(110) CrW2N3 surface (Cmcm) | r2SCAN meta-GGA | work function 4.93 eV
Li2ThP2 (P-3m1) | r2SCAN meta-GGA | formation energy -1.23 eV per atom
ordered BaZr0.5Ti0.5N2 (P4mm), holes | HSE06 + spin-orbit coupling | highest power factor over relaxation time (with a coefficient of at least 100 microvolt per K, 300 K) 25 ×10¹⁰ W/(m K² s)
Hf4V2In5 (P2/m) | r2SCAN meta-GGA | nearest neighbours (V–V) 2.51 Å | nearest neighbours (Hf–V) 2.79 Å | nearest neighbours (V–In) 2.90 Å | nearest neighbours (In–In) 3.04 Å
C6H6BiCl4N3 (P-1) | r²SCAN+rVV10 | calculated least direct gap 3.17 eV | calculated band gap with spin-orbit coupling 3.07 eV
YAl3Cl12 (P3_112) | r²SCAN+rVV10 shifted to the HSE06 gap | refractive index at 589 nm (across c) 1.65 | refractive index at 589 nm (along c) 1.64
mitrofanovite Pt3Te4, I dopant on a Te site (I_Te) (site 1 of 2), sublattice concentration 1/16 | r²SCAN+D3(BJ)-ATM | density of states within about 0.4 eV of the Fermi level 0.327 states/eV per atom
KSrUBr6 (P-31c) | r²SCAN+U | band centre from the valence band top (filled shells, Br 4p) -3.28 eV
2D heterostructure PtS2/PtTeSe | r²SCAN+rVV10 | binding energy 15.02 meV/Å² | spacing 3.335 Å | interface dipole -0.033 eV
LuCu6O8I (Fm-3m) | r2SCAN meta-GGA | states at the Fermi level per eV per atom of its element (Lu 5d) 0.007 | states at the Fermi level per eV per atom of its element (Lu 4f) 0.005 | states at the Fermi level per eV per atom of its element (Cu 3d) 0.22 | states at the Fermi level per eV per atom of its element (I 5p) 0.032 | states at the Fermi level per eV per atom of its element (O 2p) 0.24
β-iron disilicide, (100) in-plane biaxial strain of -3% | HSE06 hybrid DFT | volume 11.5 Å³ per atom; vs experimental value: unstrained FeSi2 (Cmce): volume 12.54 Å³/atom (diffraction)
ZnRe2O8 (P-3m1), electrons | r²SCAN + spin-orbit coupling (remark: The electrons are so heavy that they may hop rather than move in bands, which the calculation assumes) | Seebeck coefficient at 600 K (doping 1e+18 per cm³) -817 μV/K | Seebeck coefficient at 600 K (doping 1e+19 per cm³) -618 μV/K | Seebeck coefficient at 600 K (doping 1e+20 per cm³) -420 μV/K | Seebeck coefficient at 600 K (doping 1e+21 per cm³) -222 μV/K
Cu4Mo5O17 (P-1) | r²SCAN + spin-orbit coupling (remark: The undoped crystal's own electrons and holes change the coefficient by 10 μV/K or more up to 10¹⁸ per cm³ at 600 K and up to 10²⁰ at 900 K, and the second set's often at heavier doping and lower temperature too. Those values, of which some even have their sign reversed, hang on the gap, and on giving electrons and holes the same relaxation time. r2SCAN usually makes a gap too narrow. HSE06 gives these bands a gap of 1.66 eV; The holes are so heavy that they may hop rather than move in bands, which the calculation assumes) | undoped Seebeck coefficient with scattering by density of states (600 K) -251 μV/K | undoped Seebeck coefficient with scattering by density of states (900 K) -206 μV/K
Ge2Cu3ZnO6 (P4mm) | rVV10 (remark: doubtful) | magnetic moment 0.04 μB per atom
TbCuPb (P6_3mc) | r2SCAN meta-GGA | bulk modulus 78 GPa
SrAs2O6 (P-31m), Li dopant on a Sr site (Li_Sr) | r²SCAN with HSE06 band edges | transition level above valence band (0/-1) 1.54 eV | transition level below conduction band (0/-1) 4.05 eV
Sc3Cu2 (P4/mmm) | r2SCAN meta-GGA | mean Bader charge (Sc) 1.13 e | mean Bader charge (Cu) -1.62 e
Ti5Ga (P2/m) | OFR2 | density of states within about 0.4 eV of the Fermi level 1.258 states/eV per atom
Fe5Ni4 (I4/mmm) | r2SCAN meta-GGA | formation energy -0.05 eV per atom
HgCdOSe (Pca21) | r2SCAN meta-GGA | field gradient Vzz (Cd) 11.5 ×10²¹ V/m² | field gradient's asymmetry (Cd) 0.46 | field gradient Vzz (O) -2.32 ×10²¹ V/m² | field gradient's asymmetry (O) 0.55 | quadrupole coupling size (O) 1.44 MHz | highest NQR line (O) 0.410 MHz
Ba(SCN)Cl·H2O (Pnma) | r²SCAN+rVV10 | bulk over shear modulus 2.14 | longitudinal sound speed 3.98 km/s | transverse sound speed 2.14 km/s | mean sound speed 2.39 km/s | Debye temperature 275 K | minimum lattice thermal conductivity 0.69 W/(m K)
K3BiS3 (P2_13) | r²SCAN+rVV10 | formation energy -1.15 eV per atom
SrPbSn2O6 (I-42m), (100) in-plane biaxial strain of -1.5% | WC | hole mass (harmonic mean over directions) 1.441 m_e
AgBiSCl2 (Cmcm), hole self-trapping | r2SCAN meta-GGA | trapping energy 0.19 eV | level above valence band 0.62 eV | distortion energy 0.43 eV
MgCdSc3Ag (I4/mmm) | DFT-LDA | density of states within about 0.4 eV of the Fermi level 1.086 states/eV per atom
zinc-blende gallium(III) antimonide (F-43m), vacancy–H complex (V_Ga–H_i) | HSE06 hybrid DFT | binding energy (positive if they attract) (v_Ga(-2) + H_i(+1) → v_Ga–H_i(-1)) 1.40 eV | binding energy (positive if they attract) (v_Ga(-3) + H_i(+1) → v_Ga–H_i(-2)) 1.57 eV
CaIrSiO6 (P-31c) | r2SCAN meta-GGA | electron mass (in the ab plane) 2.1 m_e | electron mass (along c) 9.2 m_e
TiRuTe (F-43m), (110) surface | r2SCAN meta-GGA (remark: on (110), C next to Ru and Ti, H to Ru) | barrier to splitting adsorbed CH4 in r2SCAN 0.65 eV | transition-state energy for splitting CH4 in r2SCAN 0.42 eV
AgV4S8 (C2/m) | r2SCAN meta-GGA | resistivity times mean free path along worst axis 267 ×10⁻¹⁶ Ω m²
Ag2GaBSe4 (I-4) | r2SCAN meta-GGA | bulk modulus 66 GPa
Fe3Co (P4/mmm) | r2SCAN meta-GGA | width of hyperbolic range 0.00 eV | mean interband ε2 from 800 to 2500 nm 25
ordered Mg7Hf0.5Zr0.5 (Pm) | r2SCAN meta-GGA | field gradient Vzz (Hf) 7.22 ×10²¹ V/m² | field gradient's asymmetry (Hf) 0.61 | quadrupole coupling size (Hf) 588 MHz | highest NQR line (Hf) 121 MHz | field gradient Vzz (Zr) 1.97 ×10²¹ V/m² | field gradient's asymmetry (Zr) 0.99